Simulation summary

## Cu3Ni3Sn2 (P-3m1), 2 + 2 superlattice
DFT-r2SCAN results
density of states within about 0.4 eV of the Fermi energy: 0.497 states/eV per atom

## Ru2CoPtAl4 (Cmmm)
DFT-PBEsol results
density of states within about 0.4 eV of the Fermi energy: 0.440 states/eV per atom
spin polarization near EF: 0.16 %
max. atomic spin moment ms: 0.110 μ_B

## BaMg6Zn4 (P-6m2)
r²SCAN+SOC results
remark: doubtful
density of states within about 0.4 eV of the Fermi energy: 0.369 states/eV per atom

## GaPd (Pm-3m)
DFT-PBEsol results
density of states within about 0.4 eV of the Fermi energy: 0.352 states/eV per atom
polycrystalline shear modulus in the Voigt-Reuss-Hill approximation: 29.85 GPa
modulus of elasticity (Hill average): 84.29 GPa
C11: 179.6 GPa
C12: 149.9 GPa
C44: 47.55 GPa

## Ni2Mo3O8 (P63mc), +2% uniaxial strain along [0001], other dimensions held
DFT-r2SCAN results
remark: doubtful: a label or description may not fit the structure that was computed
density of states within about 0.4 eV of the Fermi energy: 0.256 states/eV per atom
spin polarization near EF: -67.24 %
max. atomic spin moment ms: 1.654 μ_B
elastic strain energy: 2.619 meV/atom
uniaxial stress (tension positive): 4.257 GPa
expt.: unstrained Ni2Mo3O8 (hexagonal, polar honeycomb M2Mo3O8 type, P63mc): ordered moment = 1.1 μB (single crystal, for Ni, 2 K, single-crystal neutron diffraction)

## Cu3Au-type Pt3Sn
LAK results
density of states within about 0.4 eV of the Fermi energy: 0.328 states/eV per atom

## GeSe2 (germanium diselenide) (Pa-3)
r²SCAN+rVV10 results
density of states within about 0.4 eV of the Fermi energy: 0.334 states/eV per atom
polycrystalline shear modulus in the Voigt-Reuss-Hill approximation: 8.82 GPa
modulus of elasticity (Hill average): 24.95 GPa
energy relative to the P41212 phase: 190.1 meV/atom
Poisson's ratio νH in the Hill approximation: 0.414
longitudinal sound speed in the polycrystalline material: 3.420 km/s
expt.: GeSe2 (amorphous): shear modulus = 10 GPa, Young's modulus = 27.5 GPa

## C7Hf5Ta2 (C2/m)
DFT-HSE06 results
density of states within about 0.4 eV of the Fermi energy: 0.174 states/eV per atom

## AlFe5 (P4/mmm), substitutional In on the Al site (In_Al), 1 in every 4 substituted
DFT-r2SCAN results
remark: doubtful: it relaxed to a cell whose proportions differ from the given one's by over 8%
density of states within about 0.4 eV of the Fermi energy: 0.616 states/eV per atom
spin polarization near EF: -49.81 %
net spin magnetization integrated over the cell: 51.64 μ_B
max. atomic spin moment ms: 2.888 μ_B

## Mg3CuO4 (Pm-3m)
DFT-PBEsol results
density of states within about 0.4 eV of the Fermi energy: 0.170 states/eV per atom
frequency of the highest optical mode at Γ in the computed cell: 548.9 1/cm

## AuGaTi (P-6m2)
DFT-PBEsol results
density of states within about 0.4 eV of the Fermi energy: 0.722 states/eV per atom
polycrystalline shear modulus in the Voigt-Reuss-Hill approximation: 65.35 GPa
modulus of elasticity (Hill average): 170.7 GPa
C11: 270.1 GPa
C12: 139.8 GPa
C13: 81.21 GPa

## La3Ni2C6 (I4/mmm)
HSEsol results
density of states within about 0.4 eV of the Fermi energy: 0.483 states/eV per atom

## AuGa3Ni4 (P4/mmm), neutral Au on the Ni site (Au_Ni), 32-atom supercell
DFT-PBEsol results
density of states within about 0.4 eV of the Fermi energy: 0.484 states/eV per atom

## Ba2F2Fe2OSe2 (I4/mmm), neutral interstitial Fe (Fe_i), 36-atom supercell
optPBE-vdW results
density of states within about 0.4 eV of the Fermi energy: 0.408 states/eV per atom
spin polarization near EF: -60.38 %
net spin magnetization integrated over the cell: 33.95 μ_B
max. atomic spin moment ms: 3.348 μ_B

## MnFe3 (P4/mmm), Cr substituting for Mn, 25% Cr
DFT (LDA) results
remark: doubtful
density of states within about 0.4 eV of the Fermi energy: 1.181 states/eV per atom
spin polarization near EF: 27.68 %
net spin magnetization integrated over the cell: 26.38 μ_B
max. atomic spin moment ms: 2.232 μ_B

## Al2Ir (Fm-3m)
BEEF-vdW results
density of states within about 0.4 eV of the Fermi energy: 0.429 states/eV per atom